Gold
Atomic electron affinity: 2.31 eV

Mercury
Atomic electron affinity: no stable anion

Thallium
Atomic electron affinity: 0.32 eV

Lead
Atomic electron affinity: 0.36 eV

Bismuth
Atomic electron affinity: 0.94 eV

Astatine
Atomic electron affinity: 2.42 eV

Radon
Atomic electron affinity: no stable anion

Thorium
Atomic electron affinity: 0.61 eV

Uranium
Atomic electron affinity: 0.31 eV